Calculated properties

1. CoNiSi2 (P4/mmm, no. 123), with the lattice vectors of RuCoSi2: DFT (PBEsol) frequency of the lowest Γ-point optical mode (negative values denote imaginary frequencies) 85.07 1/cm
2. PtPb (P63/mmc): r2SCAN meta-GGA volume 22 Å³/atom [lab value: volume 21.49 Å³/atom (diffraction)]
3. RaRbBr3 (Pnma, no. 62): r2SCAN meta-GGA ρ 4.67 g cm⁻³, energy above the convex hull of competing phases 25 meV/atom, cohesive energy Ec 3.51 eV/atom
4. BeLiF3 (Fmmm, no. 69): r²SCAN+rVV10 static εr 3
5. Y2NH2 (P-3m1, no. 164): DFT (PBEsol) ρ 5.20 g cm⁻³, N(EF) 0.30 per eV per atom
6. hexagonal ZnTe (P6_3mc, no. 186), +0.8% uniaxial strain parallel to [0001]: DFT (PBEsol) elastic strain energy 0.385 meV/atom, stress along the uniaxial loading direction (positive for tension) 0.709 GPa
7. tetragonal InTlSe2: HSE06 hybrid DFT theoretical smallest direct gap 1.244 eV [lab value: smallest direct gap 1.36 eV (TlSe type, single crystal, forbidden direct transition fit, optical absorption)]
8. VAgRb2Se4 (Fddd, no. 70): r2SCAN meta-GGA ρ 4.26 g cm⁻³, cohesive energy Ec 3.42 eV/atom